Calculated properties

La2CoPd3Ge4 (P4mm) / r2SCAN / width of hyperbolic range 0.00 eV / mean interband ε2 from 800 to 2500 nm 35
Cu2SiSeS2 (Imm2), Mg dopant on a Cu site (Mg_{Cu}) / r2SCAN with HSE06 band edges / transition level above valence band (+1/0) 1.22 eV / transition level below conduction band (+1/0) 0.04 eV
Li6UO6 (R-3m) / r2SCAN / bulk over shear modulus 2.00 / longitudinal sound speed 5.78 km/s / transverse sound speed 3.17 km/s / mean sound speed 3.53 km/s / Debye temperature 467 K / minimum lattice thermal conductivity 1.3 W/(m K)
TiVCo2 (P4/mmm) / r2SCAN / magnetic moment 0.75 μB per atom
Fe2Pd4Cu3 (C2/m) / r2SCAN / states at the Fermi level 0.43 per eV per atom
Sr2Fe2BiSbN (Cm), on the lattice of Sr2Fe2BiAsN / HSE06 / magnetic moment 0.06 μB per atom
AlSiCN (P3m1) / r2SCANh / volume 10.3 Å³ per atom
Cu5Zn4Ga (P4/mmm) / r2SCAN / mean Bader basin volume (Cu) 12.7 Å³ / mean Bader basin volume (Zn) 12.2 Å³ / mean Bader basin volume (Ga) 13.6 Å³
InSiPS (P1) / r2SCAN+rVV10 / formation energy -0.38 eV per atom
La2CuPtO6 (P21/m) / r2SCAN+U / energy above hull 0.0 meV/atom / density 8.33 g/cm³ / formation energy with spin-orbit coupling -2.358 eV/atom
VP2O7 (P21/c) / r2SCAN+U / mean Bader basin volume (V) 6.7 Å³ / mean Bader basin volume (P) 2.8 Å³ / mean Bader basin volume (O) 15.6 Å³
Cu2Ga2Se3S (C2), self-trapped hole / r2SCAN (remark: no self-trapped carrier was found) / trapping energy 0.00 eV
rock-salt NaF (Fm-3m), +1.5% biaxial strain in the (111) plane / HSEsol / computed band gap 8.39 eV; vs lab value: unstrained NaF (Fm-3m): band gap 11.5 eV
amorphous O66.67Zr33.33, H dopant on an O site (H_{O}), mean over sites / HSE06 (remark: this method failed its lab check; a learned potential made the glass) / transition level above valence band (+1/0) 4.58 eV / transition level below conduction band (+1/0) 0.63 eV / transition level above valence band (0/-1) 4.67 eV / transition level below conduction band (0/-1) 0.54 eV
MgTiO3 (Cmcm), on the lattice of MgSiO3 / TPSS / hole mass (harmonic mean over directions) 0.729 m_e
Au2GeP2 (C2/m) / HSE06 / computed band gap with spin-orbit coupling 0.00 eV